r2SCAN meta-GGA predicts that ZrN (P63/mmc) has a modulus of elasticity in shear of 155 GPa, a modulus of elasticity of 388 GPa, a Poisson ratio (ν) of 0.25, a crystallographic density Dx of 7.25 g/cm³, an inverse volume compressibility of 259 GPa and an AU of 0.30. Measurements on ZrN (Fm-3m) find a Poisson's ratio of 0.25 and a bulk modulus of 216 GPa (single crystal, from measured single-crystal elastic constants). Measurements on ZrN (NaCl type, Fm-3m) find a shear modulus of 159 GPa. Measurements on ZrN (fcc, Fm-3m) find a Young's modulus of 510 GPa and a density of 7.35 g/cm³.

r2SCAN meta-GGA predicts that Y4MgSe5 (I4/m) has a product of resistivity and electron mean free path along the least favourable axis of 27.4 ×10⁻¹⁶ Ω m².

r2SCAN meta-GGA gives Fe2SbS3 (Pm) a 3d-projected electron count per Fe site in the occupied bands of 6.8, an occupied Fe 3d band centre relative to EF of -2.32 eV, a 5s-projected electron count per Sb site in the occupied bands of 1.7, an occupied Sb 5s band centre relative to EF of -9.80 eV, a 5p-projected electron count per Sb site in the occupied bands of 3.0 and an occupied Sb 5p band centre relative to EF of -4.20 eV.

MACE-MPA-0 (machine-learned potential) predicts that WRu3 (I4/mmm) has a lowest Γ-point phonon frequency excluding acoustic modes (imaginary reported as negative) of 103.4 cm^-1.